{"formula": "ThAu2Si2", "sg": "I4/mmm, tetragonal", "xc": "DFT (r2SCAN)", "density [g/cc]": 11.82, "cohesive energy [eV atom⁻¹]": 5.00, "Fermi-level density of states [per eV per atom]": 0.29}
{"formula": "Tl3MnBr5", "sg": "P6_3/mcm, hexagonal", "xc": "r²SCAN+U+rVV10", "density [g/cc]": 6.56, "energy above the convex hull of competing phases [meV/atom]": 41}
{"formula": "CsYTe2", "sg": "P6_3/mmc, hexagonal", "xc": "r²SCAN+rVV10", "net magnetization [Bohr magnetons per atom]": 0.0}
{"formula": "CaMgPd5", "sg": "I-4m2, tetragonal", "xc": "DFT (r2SCAN)", "net magnetization [Bohr magnetons per atom]": 0.0}
{"formula": "B2NP", "sg": "P-4m2", "case": "+3% uniaxial strain along [001]", "xc": "PET-MAD-S 1.6 (machine-learned potential)", "strain energy Es [meV/atom]": 9.668, "uniaxial stress (tension positive) [GPa]": 12.09}
{"formula": "ordered ZnS0.5Se0.5", "sg": "P-4m2, tetragonal", "case": "neutral Zn vacancy (V_{Zn}), 32-site supercell", "xc": "DFT-PBE", "remark": "doubtful: the moment doesn't fit the electron count, so bands are partly filled on this k-mesh", "net μ_spin per cell [μB]": 0.886, "largest local magnetic moment (spin contribution) [μB]": 0.145}
{"formula": "rock salt ScAs", "xc": "DFT (r2SCAN)", "intrinsic resistivity at 300 K [μΩ cm]": 17, "expt.": "resistivity 219 μΩ cm (powder, 300 K, four-lead)"}
{"formula": "Na3MgH5", "sg": "P4/mbm, tetragonal", "case": "neutral H vacancy (V_{H})", "xc": "DFT (r2SCAN)", "E_f(VX) for the most electronegative element X [eV]": 1.12, "net moment change per monovacancy (ΔM_vac) [μB]": 1}